Simulation summary

r2SCAN, harmonic, at constant volume predicts that Ca2Pd4As3 (space group I-4m2) has a harmonic heat capacity at 298 K by r2SCAN of 214.2 J/(mol K).
In the lab, unstrained NbB2 (P6/mmm) shows a Sommerfeld coefficient of 2.331 mJ/(mol K²). PBEsol+DMFT predicts that AlB2-type NbB<sub>2</sub> (+6.75% shear strain between [1-100] and [11-20]) has an electronic heat capacity coefficient γ of 2.583 mJ/(mol K²).
r²SCAN predicts that YHfNi<sub>2</sub>As<sub>2</sub> (space group No. 194) has an energy above hull of 0.0 meV/atom, a cohesive energy of 5.35 eV/atom, a states at Fermi level of 0.39 per eV per atom, an unenhanced Sommerfeld coefficient of 5.46 mJ/(mol K²), a density of 8.78 g/cm³ and a formation energy with spin-orbit coupling of -1.093 eV/atom.
r²SCAN predicts that Lu<sub>6</sub>Zn<sub>23</sub> (space group No. 225) has an energy above hull of 9 meV/atom, a cohesive energy of 2.39 eV/atom, a states at Fermi level of 0.28 per eV per atom, an unenhanced Sommerfeld coefficient of 19.1 mJ/(mol K²) and a density of 8.93 g/cm³.
r²SCAN gives Rh<sub>2</sub>PdSn<sub>2</sub> (space group No. 127) an energy above hull of 95 meV/atom, a cohesive energy of 4.68 eV/atom, a states at Fermi level of 0.38 per eV per atom, an unenhanced Sommerfeld coefficient of 4.55 mJ/(mol K²), a density of 10.63 g/cm³ and a formation energy with spin-orbit coupling of -0.371 eV/atom.
Experiment gives Ba (P63/mmc) a heat capacity of 26.4 J/(mol K) (II, 298 K). Experiment gives Ba (Im-3m) a linear thermal expansion coefficient of 18 10⁻⁶/K (350 K), a linear thermal expansion coefficient of 20.6 10⁻⁶/K (298 K, CRC Handbook value), a linear thermal expansion coefficient of 18.4 10⁻⁶/K and a Grüneisen parameter of 0.9 (298 K, approximate). PBEsol predicts that hexagonal close-packed Ba (started as hcp) has a lowest optical phonon at the zone centre (negative if imaginary) of 27.87 cm⁻¹, a mean linear thermal expansion coefficient at 300 K of 17.25 10⁻⁶/K, a thermal expansion coefficient across the c axis at 300 K of 16.70 10⁻⁶/K, a thermal expansion coefficient along the c axis at 300 K of 18.34 10⁻⁶/K, a mean Grüneisen parameter at 300 K of 0.588 and a heat capacity at constant pressure at 300 K of 26.18 J/(mol K).
r²SCAN gives VCo<sub>5</sub>Al<sub>4</sub> (space group No. 123) an energy above hull of 39 meV/atom, a cohesive energy of 4.73 eV/atom, a states at Fermi level of 0.46 per eV per atom, an unenhanced Sommerfeld coefficient of 10.9 mJ/(mol K²) and a density of 6.51 g/cm³.
r²SCAN predicts that Ca<sub>5</sub>AuZn<sub>4</sub> (space group No. 123) has an energy above hull of 50 meV/atom, a cohesive energy of 2.32 eV/atom, a states at Fermi level of 0.63 per eV per atom, an unenhanced Sommerfeld coefficient of 14.8 mJ/(mol K²), a density of 4.52 g/cm³ and a formation energy with spin-orbit coupling of -0.347 eV/atom.
r²SCAN gives HfZr<sub>2</sub>Ru<sub>5</sub>Si<sub>2</sub> (space group No. 127) an energy above hull of 0.0 meV/atom, a cohesive energy of 6.68 eV/atom, a states at Fermi level of 0.19 per eV per atom, an unenhanced Sommerfeld coefficient of 4.5 mJ/(mol K²), a density of 9.76 g/cm³ and a formation energy with spin-orbit coupling of -0.827 eV/atom.
r2SCAN+rVV10 predicts that Y<sub>8</sub>Te<sub>3</sub>Se<sub>3</sub>S (space group No. 166) has an energy above hull of 86 meV/atom, a cohesive energy of 5.27 eV/atom, a states at Fermi level of 0.33 per eV per atom, an unenhanced Sommerfeld coefficient of 11.7 mJ/(mol K²), a density of 5.59 g/cm³ and a formation energy with spin-orbit coupling of -1.699 eV/atom.
r²SCAN gives Ba<sub>7</sub>RhAu<sub>4</sub> (space group No. 8) an energy above hull of 30 meV/atom, a cohesive energy of 3.36 eV/atom, a states at Fermi level of 0.68 per eV per atom, an unenhanced Sommerfeld coefficient of 19.2 mJ/(mol K²), a density of 6.58 g/cm³ and a formation energy with spin-orbit coupling of -0.566 eV/atom.
r²SCAN gives AcVGe<sub>3</sub> (space group No. 194) an energy above hull of 0.0 meV/atom, a cohesive energy of 4.54 eV/atom, a states at Fermi level of 0.10 per eV per atom, an unenhanced Sommerfeld coefficient of 1.15 mJ/(mol K²), a density of 7.88 g/cm³ and a formation energy with spin-orbit coupling of -0.576 eV/atom.
In the lab, BaTiO3 (P4mm) at ambient pressure shows a standard entropy of 107.9 J/(mol K) (298 K). PET-OMAD-S (machine-learned potential) predicts that rhombohedral BaTiO3 (space group R3m) (at 4 GPa) has an entropy at 298.15 K of 105.50 J/(mol K).
r2SCAN+rVV10 gives Cs6VP4 (space group P63mc) an energy above hull of 15 meV/atom, a cohesive energy of 2.70 eV/atom, a states at Fermi level of 0.58 per eV per atom, an unenhanced Sommerfeld coefficient of 15.0 mJ/(mol K²) and a density of 3.83 g/cm³.
PBEsol+DMFT gives ordered Zr<sub>0.5</sub>Ti<sub>0.5</sub>O (space group No. 150) an electronic heat capacity coefficient γ of 0.412 mJ/(mol K²).
r²SCAN predicts that BaSrAuZn (space group No. 216) has an energy above hull of 88 meV/atom, a cohesive energy of 2.61 eV/atom, a states at Fermi level of 0.88 per eV per atom, an unenhanced Sommerfeld coefficient of 8.28 mJ/(mol K²), a density of 6.62 g/cm³ and a formation energy with spin-orbit coupling of -0.424 eV/atom.
r²SCAN predicts that Sr<sub>3</sub>Rh<sub>2</sub>O<sub>6</sub> (space group No. 167) has an isochoric heat capacity (50 K) of 40 J/(mol K), an isochoric heat capacity (100 K) of 106 J/(mol K), an isochoric heat capacity (200 K) of 188 J/(mol K), an isochoric heat capacity (298 K) of 227 J/(mol K), an isochoric heat capacity (600 K) of 261 J/(mol K) and an isochoric heat capacity (1000 K) of 270 J/(mol K).
r²SCAN predicts that Sr<sub>3</sub>(BO<sub>3</sub>)<sub>2</sub> (space group No. 167) has an isochoric heat capacity (50 K) of 38 J/(mol K), an isochoric heat capacity (100 K) of 96 J/(mol K), an isochoric heat capacity (200 K) of 157 J/(mol K), an isochoric heat capacity (298 K) of 191 J/(mol K), an isochoric heat capacity (600 K) of 240 J/(mol K) and an isochoric heat capacity (1000 K) of 260 J/(mol K).
PBEsol+DMFT predicts that Co3Ag (space group Pmmn) has an electronic heat capacity coefficient γ of 199.40 mJ/(mol K²).
PBEsol+DMFT predicts that Co<sub>4</sub>Ni (space group No. 71) (+0.8% biaxial strain in the (100) plane) has an electronic heat capacity coefficient γ of 82.35 mJ/(mol K²).
Experiment gives MgSO4 (phase not stated) a heat capacity of 96.2 J/(mol K) (298 K). r²SCAN predicts that β-MgSO<sub>4</sub> has an isochoric heat capacity (50 K) of 12.0 J/(mol K), an isochoric heat capacity (100 K) of 37.8 J/(mol K), an isochoric heat capacity (200 K) of 72.6 J/(mol K), an isochoric heat capacity (298 K) of 94.2 J/(mol K), an isochoric heat capacity (600 K) of 127.2 J/(mol K) and an isochoric heat capacity (1000 K) of 140.4 J/(mol K).
r²SCAN gives Hf<sub>4</sub>NiSi (space group No. 124) an energy above hull of 40 meV/atom, a cohesive energy of 6.32 eV/atom, a states at Fermi level of 0.73 per eV per atom, an unenhanced Sommerfeld coefficient of 10.32 mJ/(mol K²), a density of 12.16 g/cm³ and a formation energy with spin-orbit coupling of -0.527 eV/atom.
r²SCAN gives Mg<sub>6</sub>Pt<sub>2</sub>Ga (space group No. 71) an energy above hull of 80 meV/atom, a cohesive energy of 3.23 eV/atom, a states at Fermi level of 0.41 per eV per atom, an unenhanced Sommerfeld coefficient of 8.64 mJ/(mol K²), a density of 5.69 g/cm³ and a formation energy with spin-orbit coupling of -0.500 eV/atom.
r²SCAN gives Ca2Co6P5 (space group I4/mmm) an energy above hull of 21 meV/atom, a cohesive energy of 4.55 eV/atom, a states at Fermi level of 0.44 per eV per atom, an unenhanced Sommerfeld coefficient of 13.4 mJ/(mol K²) and a density of 5.67 g/cm³.